First-principles data

orthorhombic CaC$_8$O [Pmmm, orthorhombic] by r2SCAN+rVV10 -> ρ$_{calc}$ 2.04 g/cm³, energy above the convex hull of competing phases 334 meV atom⁻¹, cohesive energy 7.00 eV atom⁻¹, density of states at the Fermi level 0.08 per eV per atom
tetragonal RuIrCuAl [P4mm, tetragonal] by r2SCAN -> stiffness matrix element C13 210.1 GPa, stiffness matrix element C33 253.8 GPa, stiffness matrix element C44 184.0 GPa, directionally averaged bare plasma frequency 4.313 eV, intraband plasma frequency ω$_p$ (E ∥ ab) 4.802 eV, unscreened plasma frequency along c 3.111 eV
rock-salt HfN [Fm-3m], at 3 GPa by PBEsol -> near-Fermi-level density of states (DOS, window half-width ≈ 0.2 eV) 0.295 states/eV per atom, mean Fermi speed 11.16 10⁵ m/s, Voigt–Reuss–Hill shear modulus 177.4 GPa, Young's modulus (Voigt–Reuss–Hill average) 446.2 GPa, stiffness matrix element C11 686.9 GPa, stiffness matrix element C12 116.4 GPa [expt.: HfN (Fm-3m) at ambient pressure: Young's modulus = 420 GPa (ceramic, 298 K, 5% porosity), C11 = 679 GPa (295 K, neutron scattering); HfN (cubic, Fm-3m) at ambient pressure: shear modulus = 202 GPa; HfN (rock salt, Fm-3m) at ambient pressure: C12 = 119 GPa]
orthorhombic SrBrCl [Pnma, orthorhombic], temperature: 300 by Boltzmann equation in PET-MAD, on a structure that the potential relaxed and DFT didn't -> relative coherence contribution to the lattice thermal conductivity at room temperature (BTE, machine-learned potential) 18 %, fraction of the scattering of heat-carrying phonons arising from four-phonon (4ph) processes at room temperature in a Boltzmann transport calculation with a machine learning interatomic potential (MLIP) 16 %, phonon MFP at 50% of cumulative κ$_L$ at room temperature from the Boltzmann transport equation with an MLIP 6.7 nm
Ba2TeO5 [P4/mmm] by r2SCAN -> CBM effective mass 0.49 m_0
BeTe [F-43m] by PBEsol -> ρ$_{calc}$ 5.133 g/cm³, mean distance to the closest neighbouring atom 2.430 Å, unit cell dimension a 5.612 Å, average Be-site bond length (4 nearest neighbors) 2.430 Å [expt.: density = 5.09 g/cm³ (zincblende, calculated (X-ray) density), a = 5.626 Å (sphalerite, 298 K)]
monoclinic NiPS [P2$_1$/c, monoclinic] by r2SCAN -> calculated energy gap 0.30 eV
TiTaSe4 [P2/m] by r2SCAN+D4 -> total magnetic moment per atom 0.00 Bohr magnetons per atom